Simulation summary

Formula & Space group & observed & Method & Volume [Å³/atom] \\
\hline
SrGa$_{4}$O$_{7}$ & #31 & SrGa4O7 (C2/c): volume = 14.11 Å³/atom (diffraction) & r2SCAN & 14.1 \\